Simulation summary

ruthenium sesquisilicide (No. 60), Sb-for-Si substitution, 8d site (0.13, 0.4, 0.4), growth conditions most favorable to the defect by r2SCAN with HSE06 band edges (remark: further charges may be stable) -> formation energy at the VBM for charge state +1 0.55 eV, formation energy at the VBM for charge state 0 1.64 eV
BaCa$_2$ZnS$_4$ (No. 63) by r2SCAN shifted to the HSE06 gap -> photon energy at which the direct absorption coefficient reaches 1 μm⁻¹ 3.66 eV, computed absorption edge offset above E$_g$ 0.62 eV, photon energy at which the direct absorption coefficient reaches 10 μm⁻¹ 4.52 eV, direct contribution to the absorption coefficient at 589 nm 0.00 per μm, ideal solar cell efficiency η (thickness L = 0.5 μm, direct absorption) 0.8 %
Ag$_5$(PO$_4$)Te(100) surface (No. 129), outermost layer 2 Ag, subsurface O, from the bulk band edges by HSE06 -> E$_{vac}$ − E$_{CBM}$ 3.85 eV
Sr$_3$Ca (No. 44) by r2SCAN -> cohesion energy 1.87 eV atom⁻¹, ρ 2.37 g/cm3
RuPt$_3$ (No. 221) by r2SCAN -> D(E) averaged from about 0.4 eV below to about 0.4 eV above E$_F$ 1.403 states/eV per atom, polycrystalline shear modulus in the Voigt-Reuss-Hill approximation 113.1 GPa, Hill Young's modulus E$_H$ 300.0 GPa, Γ-point frequency of the computational cell's topmost phonon branch 193.6 1/cm, Poisson's ratio (Voigt–Reuss–Hill average) 0.327, polycrystalline P-wave velocity 4.790 km/s
I-42d SiO2(001), distorted by relaxation, on I4/mmm WSi2(001) by r2SCAN+rVV10 (remark: this method missed its lab check) -> out-of-plane electronic dielectric constant of the film 2.25
Zr$_4$SnTe$_5$ (No. 12) by r2SCAN+rVV10 -> orbital-resolved DOS at E$_F$ for Zr 4d (eV⁻¹ per Zr atom) 0.81, orbital-resolved DOS at E$_F$ for Sn 5s (eV⁻¹ per Sn atom) 0.006, orbital-resolved DOS at E$_F$ for Sn 5p (eV⁻¹ per Sn atom) 0.099, orbital-resolved DOS at E$_F$ for Te 5s (eV⁻¹ per Te atom) 0.004, orbital-resolved DOS at E$_F$ for Te 5p (eV⁻¹ per Te atom) 0.15
Ba$_2$LaNbO$_6$ (No. 14) by r2SCAN -> energy offset between the first and second valence bands 0.00 eV
Y2O2Te (I4/mmm) by HSE06+BSE -> E$_b$^exc of the direct-exciton ground state 0.377 eV, E$_{opt}$ (first bright exciton) 2.673 eV, BSE refractive index at 589 nm 2.951
MnNi$_3$Zn$_2$ (No. 123) by r2SCAN -> reflectance at 450 nm 45 %, reflectance at 550 nm 52 %, reflectance at 633 nm 58 %, reflectance at 650 nm 59 %
wolframite nickel(II) tungstate by PBE+U -> a 4.685 Å, b-axis lattice constant 5.751 Å, unit-cell edge length c 4.985 Å, angle β between lattice vectors a and c 90.28 ° [lab value: a = 4.599, b = 5.664, c = 4.91 Å (powder X-ray diffraction, on the paper's own axes)]
BaCaSnBiO6 (F-43m), at 9 GPa by TPSS -> volume per atom 14.3 Å^3/atom
Sr2BiPtO6 (C2/m) by r2SCAN -> magnitude of e²qQ/h at the Bi site 435 MHz, highest ν$_{NQR}$(Bi) 72.5 MHz
cristobalite-type PNO (No. 24), neutral missing P atom, calculated in a cell of 48 atoms by HSE06 -> average outward displacement of the defect's nearest neighbors -0.179 Å, maximum host-atom displacement 0.916 Å
Ta$_4$CuNiAl$_4$ (No. 38) by r2SCAN -> lowest zone-centre optic mode frequency (negative when imaginary) 88.04 1/cm
Cd$_3$ZnO$_4$ (No. 31) by HSE06 -> computed band gap 1.31 eV [lab value: Cd3ZnO4 (alloy, Fm-3m): optical gap = 2.8 eV]
MnFe$_6$In$_3$GaGeO$_{18}$ (No. 34) by r2SCAN+U -> rigidity modulus 71 GPa, Young's modulus of elasticity 188 GPa
ScCo (Pm-3m), neutral Co vacancy, Co-rich by r2SCAN -> formation energy E$_f$ 1.36 eV
La$_3$Al$_2$MoO$_9$ (No. 164) by HSE06 -> computed band gap 1.70 eV
BaCdLa$_2$O$_5$ (No. 71) by PBEsol -> volume per atom 16.6 Å^3/atom
Tl$_2$NiO$_4$ (No. 46) by r2SCAN+U shifted to the HSE06 gap -> refractive index n (λ → ∞) 2.42, high-frequency dielectric constant 5.84, n(589 nm) 2.59, zero-frequency electronic birefringence Δn(0) 0.138, Δn at 589 nm 0.037, photon energy at which the direct absorption coefficient reaches 1 μm⁻¹ 1.09 eV
Y$_6$RhO$_{12}$ (No. 148), calculated at 300 K by r2SCAN -> median mean free path of heat carriers 40 nm, median group velocity v$_g$ of the heat carriers 3.4 km/s, τ$_{median}$ of heat-conducting phonons 9.1 ps
CaYIrRh$_3$ (No. 160) by HSE06 -> lowest zone-centre optic mode frequency (negative when imaginary) 71.66 1/cm
PbMn(PO$_4$)$_2$ (No. 12) by r2SCAN+U -> conduction-band effective mass along the [10$\bar{1}$] axis 2.4 m0, m$_e$*[010] 6.5 m0, electron m* at 3° relative to [101] 44 m0